Computed values

| compound | space group | system | method | remark | result | observed |
|---|---|---|---|---|---|---|
| PtSn6Sb | C2/m | 121Sb Mössbauer parameters | r2SCAN | - | Sb IS vs. InSb -1.14 mm/s; quadrupolar coupling constant at the Sb nucleus 3.24 mm/s; Sb-site Vzz -7.38 ×10²¹ V/m²; Sb-site field-gradient asymmetry parameter 0.96 | - |
| Sr2PtSe | R-3m | - | PET-MAD-S 1.6+D3(BJ) (machine-learned potential) | - | lowest ω_opt(Γ) (< 0 if imaginary) 80.54 cm-1 | - |
| VW2Mo | F-43m | - | PBEsol + spin-orbit coupling | - | electron–phonon mass-enhancement parameter λ 0.21; share of the total EPC constant due to the three lowest-frequency phonon branches 27 %; critical temperature for superconductivity 0.00 K; superconducting Tc from anisotropic theory 0.00 K; phonon-enhanced Sommerfeld coefficient 5.1 mJ/(K² mol of formula units); DOS at EF summed over both spin channels 0.45 per eV per atom | - |
| C22H22N4 | P-1 | - | r²SCAN+rVV10 | - | volume per atom 8.7 A^3/atom | volume 9.10 Å³/atom (100 K, diffraction) |
| Hf3ZrO8 | I-42m | - | GW (G0W0@r²SCAN) | - | calculated band gap 6.63 eV | - |
| Rb3NaCr2Cl9 | P-3m1 | - | r²SCAN+U+rVV10 | - | magnetisation μ0M 0.22 T | - |
| C4H3N3 | Pc | - | r²SCAN+rVV10 | - | b-axis hole effective mass 6.3 m₀; mh* normal to the bc plane 14 m₀; hole mass parallel to the c-axis 37 m₀ | - |
| CsPbMn2Cl8 | P-3 | - | r²SCAN+U+rVV10 | - | calculated minimum direct band gap 0.27 eV; calculated band gap with SOC 0.25 eV | - |
| K3SrPu2O9 | Cm | - | r²SCAN shifted to the HSE06 gap | - | calculated absorption onset relative to the band gap 0.18 eV; threshold energy for direct absorption of 10 per micrometer 3.03 eV; α_dir(589 nm) 0.00 per μm; ideal solar cell efficiency η (thickness L = 0.5 μm, direct absorption) 8.9 % | - |
| MgMnSe2 | P4/mmm | 1 + 1 superlattice | AM05 | not the ground state | density of states within about 0.4 eV of the Fermi energy 0.201 states/eV per atom; spin polarization near EF -31.58 %; largest atomic spin magnetic moment 4.461 μB | - |
| ZrN | P-62m | +1.2% biaxial strain in the (0001) plane | r2SCAN | - | volume per atom 13.4 A^3/atom | unstrained ZrN (Fm-3m): volume 11.99 Å³/atom (diffraction) |
| La3Rh2CuIn3 | P-62m | - | r2SCAN | - | La 5d contribution to N(EF) in states per eV per La atom 0.67; La 4f contribution to N(EF) in states per eV per La atom 0.099; Rh 4d contribution to N(EF) in states per eV per Rh atom 0.39; Cu 3d contribution to N(EF) in states per eV per Cu atom 0.099; In 5s contribution to N(EF) in states per eV per In atom 0.036; In 5p contribution to N(EF) in states per eV per In atom 0.65 | - |
| Au2Sn3 | P63/mmc | - | r2SCAN | - | modulus of elasticity in shear 16.4 GPa; Young's modulus E 46.1 GPa; Poisson ratio 0.40; calculated density 10.2 g/cm3; bulk modulus 78.7 GPa; universal anisotropic index 0.18 | - |
| Fe2Co | I4/mmm | at 12 GPa | HSE06 | - | lowest ω_opt(Γ) (< 0 if imaginary) 272.3 cm-1 | - |
| V5W3O20 | P1 | - | r²SCAN+U | - | n(V 3d) per atom summed over filled states 2.9; normalized first moment of the occupied V 3d projected density of states about the VBM -4.00 eV; n(W 5d) per atom summed over filled states 3.0; normalized first moment of the occupied W 5d projected density of states about the VBM -5.84 eV; n(O 2p) per atom summed over filled states 4.8; normalized first moment of the occupied O 2p projected density of states about the VBM -4.07 eV | - |
| Rb2Li2MgZnSe4 | C222 | - | PBEsol | - | volume per atom 24.6 A^3/atom | - |
| BaSrBi2O2Te3 | Cm | - | HSE12s | - | volume per atom 29.8 A^3/atom | - |
| NaBi(CO3)2 | C2/c | - | r2SCAN | - | calculated band gap 4.53 eV | - |
| Na2Cu(OH)4 | Pna21 | - | r²SCAN+U | - | formation energy -1.29 eV/atom | - |
| SrCa5Te6 | C2/m | - | r²SCAN+rVV10 | - | energy above the convex hull 6 meV atom⁻¹; atomisation energy per atom 4.28 eV/atom; calculated density 4.45 g/cm3; E_form (SOC) -1.931 eV/atom | - |
| Ba3MgNb2O9 | P-3m1 | - | a fit to the RPA's screening (on r²SCAN's bands) | - | range-separation parameter 1.42 Å⁻¹ | - |
| LiAlF4 | P21/c | - | r²SCAN + spin-orbit coupling | - | SOC-induced valence-band spin splitting 0.00 meV; valence-band spin-splitting coefficient α 0.00 eV Å; conduction band spin-splitting energy 0.00 meV; conduction-band spin-splitting coefficient α 0.00 eV Å | - |
| BaAsS3 | P21/c | - | r²SCAN+rVV10 | - | energy above the convex hull 5 meV atom⁻¹; atomisation energy per atom 4.08 eV/atom; calculated density 3.77 g/cm3 | - |
| Zr6C2NS3 | C2/m | - | r2SCAN | - | interband ε2 at 3 eV 11; interband ε2 at 5 eV 8.1 | - |
| Ca9In4H | I4/m | - | r2SCAN | - | hyperbolic spectral bandwidth Δ(ħω) 0.00 eV; mean imaginary dielectric constant ε₂ due to interband transitions at wavelengths of 800 to 2500 nm 27 | - |
| CaAl2Ge2O8 | P-3 | - | PBEsol | - | bulk modulus 96 GPa | - |
| LiYbCu2P2 | P-3m1 | (01-11) surface plane, half a layer of Li termination above Cu | r2SCAN | - | outward relaxation of surface Li atoms relative to the slab center 0.02 angstrom | - |
| HfPt2 | Cmcm | - | PBEsol | - | formation energy -1.03 eV/atom | - |
| LaAsS | Pnma | Te-for-S substitution, 1 in 8 | r2SCAN | - | unit-cell parameter a 18.08 angstrom; unit cell dimension b 4.000 angstrom; c-axis length 4.114 angstrom; avg. dopant–NN distance (5 neighbors) 3.070 angstrom; change in average atomic volume 3.052 % | - |
| AgGaP2Se6 | P-31c | Ge-for-Ga substitution, 1 in 4 | TASK | - | calculated largest energy gap near the Fermi level 0.834 eV; calculated occupied-unoccupied gap 0.000 eV | undoped AgGaP2Se6 (β, trigonal): band gap 1.91 eV |
| HfNi2Ga on top of GaAs(110) | - | - | r2SCAN | - | interfacial energy per unit area (γ_int) 0.63 J/m² | - |
| Pr2Ni7P4 | Pmn21 | - | r2SCAN | - | formation energy -0.87 eV/atom | - |